DFT results

r²SCAN+rVV10 predicts that Ag₂CuSnSe₃S in Cm has an average Bader volume of Ag of 22.3 Å^3, an average Bader volume of Cu of 14.5 Å^3, an average Bader volume of Sn of 21.0 Å^3, an average Bader volume of Se of 29.2 Å^3 and an average Bader volume of S of 25.2 Å^3.
DFT-r2SCAN gives ScZr₅Al₆ in Immm a Sc-site Vzz of 1.19 ×10²¹ V/m², an EFG asymmetry parameter η at the Sc site of 0.44, a Sc quadrupolar coupling magnitude of 6.32 MHz and a maximum scandium nuclear quadrupole resonance (NQR) frequency of 1.33 MHz.
a dielectric-dependent hybrid + SOC predicts that a BaTiO₃/YInO₃ heterostructure, coherently strained to (001)-oriented PrScO₃ has an Ev(BaTiO₃) - Ev(YInO₃) of 0.314 eV, a calculated Eg(BaTiO₃) of 3.127 eV and a calculated Eg(YInO₃) of 4.770 eV.
DFT-HSE06 predicts that a random alloy of C0.969Si0.031 in Fd-3m has a conduction band edge near k = (0.86, 0, 0) relative to the VBM of 4.93 eV.
Boltzmann equation in r²SCAN, with O's mass set to 4 gives vaterite LuBO₃ in C2/c (temperature: 300, mass of: O, mass: 4.0) a Tr(κph)/3 at room temperature from the phonon Boltzmann equation at the r2SCAN level, with one atomic species assigned a different mass of 7.42 W/mK, a maximum directional κL at room temperature from the r2SCAN phonon Boltzmann transport equation with one element's mass modified of 9.11 W/mK, a κ_lat along the lowest-conductivity axis (T = 300 K, BTE, r²SCAN, mass of one atomic species changed) of 6.26 W/mK, a κL,max/κL,min at room temperature (r²SCAN, BTE, mass of one element modified) of 1.46, an orientationally averaged lattice thermal conductivity κl at room temperature with monoisotopic elements and mass substitution on one species (Peierls–Boltzmann equation, r2SCAN) of 7.44 W/mK and a mean relative phonon linewidth at room temperature (BTE, r2SCAN, one element's mass changed) of 2.11 %.
r²SCAN+rVV10 with HSE06 band edges gives a v(Zn) center in Sr₂ZnP₂ in Ibam (growth conditions giving the lowest defect formation energy) an E_form (EF at midgap) of 0.44 eV.
HSEsol gives alpha-PbO2-type GeO₂ (+1.5% biaxial strain in (001), no Poisson relaxation) a calculated bandgap energy of 3.51 eV. In experiments on unstrained GeO2 (rutile, P42/mnm), the band gap is 4.68 eV (10 K, optical absorption).
DFT-HSE06 predicts that a Hᵢ center in Al₂Ge₂O₇ in C2/c has an ε(+/-) − Ev of 4.53 eV and an Ec − ε(+/-) of 1.09 eV.
DFT-r2SCAN gives ScPdB4 in Pbam an average volume per atom of 9.7 Å^3/atom.
r²SCAN + SOC gives Li₂MnF₆ in P3̄m1 a magnetocrystalline anisotropy K of 0.078 MJ/m³, a MCA energy of 0.044 meV per magnetic atom and a spin magnetization of 0.39 T.
r²SCAN+U predicts that K₄CrO₄ in P1̄ has a number of electrons in occupied 3p states per K atom of 5.9, an occupied K 3p band center relative to the valence band maximum of -14.41 eV, a number of electrons in occupied 3d states per Cr atom of 4.0, an occupied Cr 3d band center relative to the valence band maximum of -3.57 eV, a number of electrons in occupied 2p states per O atom of 5.1 and an occupied O 2p band center relative to the valence band maximum of -3.33 eV.
r²SCAN shifted to the HSE06 gap predicts that lomonosovite (Na₅Ti₂Si₂O₉(PO₄)) has a zero-frequency electronic refractive index of 1.74, a high-frequency dielectric constant of 3.04, an optical constant n at 589 nm of 1.78, a birefringence in the long-wavelength limit of 0.060, a birefringence value (Δn) at λ = 589 nm of 0.071 and a Vd of 31. As measured, Na5Ti2Si2O9(PO4) (lomonosovite, P1) has a refractive index of 1.75 (at 589 nm, middle principal value).
DFT-r2SCAN predicts that Cs4NiPdBiP3 in Amm2 has an average volume per atom of 33.8 Å^3/atom.
r²SCAN+rVV10 with HSE06 band edges gives a tetragonal NbPd₃(112) contact on orthorhombic PbBr₂(001) (remark: this method failed a lab check: a barrier's change between two metals on one substrate) a barrier height ΦBn of 0.686 eV and a barrier height ΦBp of 2.83 eV.
optB88-vdW gives VTaGe₄ in C2/m (under 5 GPa pressure) an average volume per atom of 15.7 Å^3/atom.
DFT-r2SCAN gives the (001) surface of NiSb₂ in Pa3̄ (12.4 Å slab) a surface energy σ of 0.64 J/m².
DFT-HSE06 predicts that Hf₂PdSi₂ in Immm has a calculated bandgap energy of 0.00 eV.
r²SCAN+U+rVV10 shifted to the HSE06 gap gives HgCrSbCl₆ in P312 an ordinary index no at 589 nm (E ⊥ c) of 2.27 and a c-axis refractive index at 589 nm of 2.51.
DFT-r2SCAN predicts that Y₃MgSc₃S₈ in R3̄m has an interband contribution to ε2 at 3 eV of 0.40 and an interband contribution to ε2 at 5 eV of 6.4.
r²SCAN+rVV10 predicts that C12H26N2O10 in P-1 has a formation energy of -0.59 eV/atom.
SCAN predicts that half-Heusler MnPtSn in F4̄3m has a net magnetic moment μ of 1.35 Bohr magnetons per atom. In the lab, MnPtSn (F-43m) shows a saturation moment per atom of 1.17 μB (C1b).
DFT-r2SCAN gives ZrCu5 in F-43m an RMS Fermi speed of 0.39 ×10⁶ m/s, an ω_log of 16 meV, a λ-weighted rms phonon frequency √⟨ω²⟩ of 18 meV, a λ⟨(ħω)²⟩ of 150 meV², a phonon energy at which the cumulative electron-phonon coupling λ(ω) reaches half its total of 16 meV and a maximum phonon energy of 44 meV.
r²SCAN+rVV10 predicts that the (001) surface of MgRuSn₄ in I4/mcm has an electron work function of 3.74 eV.
DFT-r2SCAN gives TaMnP in Pnma a tantalum phonon band centre of 128 cm⁻¹, a manganese phonon band centre of 238 cm⁻¹ and a phosphorus phonon band centre of 354 cm⁻¹.
r²SCAN+rVV10 with HSE06 band edges predicts that cubic CdS(100)/cubic InP(100), lattice match 2 has an Ev(CdS) - Ev(InP) of -0.59 eV. Experimentally, the interface of InP with CdS has a valence band offset of 0.77 eV (InP's edge is the higher, (110) face, crystalline CdS on InP(110), photoemission).
DFT-r2SCAN gives Ga₂AlBSb₄ in P3m1 ((0001) biaxial strain, ε = -1%) a lowest zone-center optical phonon frequency (negative if imaginary) of 39.66 cm⁻¹.
DFT-r2SCAN predicts that LaCu₄Ge₂ in Cmmm has a spectral width of the hyperbolic regime of 0.00 eV and an average interband ε₂ between 800 and 2500 nm of 24.
DFT-r2SCAN gives the (12-32) surface of Pb4HfTi3O12 in R3m a surface energy σ of 0.99 J/m².
DFT-r2SCAN gives a random alloy of Ti₃.₇₅Sc₁.₂₅Si₃ in P6₃/mcm a ΔH_mix of 49.1 meV per atom, a symmetric Margules parameter W of 0.419 eV per shared site, a mass density of 4.07 g cm⁻³ and a volume in excess of the Vegard's law prediction of -0.3 %.
DFT-r2SCAN predicts that Sc2Rh2In in Immm has an elastic tensor component C44 of 19.8 GPa, an elastic tensor component C55 of 25.2 GPa and an elastic tensor component C66 of 27.4 GPa.
SCAN0 gives ordered Mg₀.₇₅Hg₀.₂₅Se in P4̄3m (fixed Mg₃HgS₄ cell) a calculated bandgap energy of 3.56 eV.
DFT-HSE06 predicts that the v(Te)–P(Te) complex in zinc-blende ZnTe (remark: the host may rearrange around P_Te–v_Te(-1); P_Te–v_Te can rearrange into a lower defect) has an ε(+/-) − Ev of 1.30 eV and an Ec − ε(+/-) of 0.93 eV.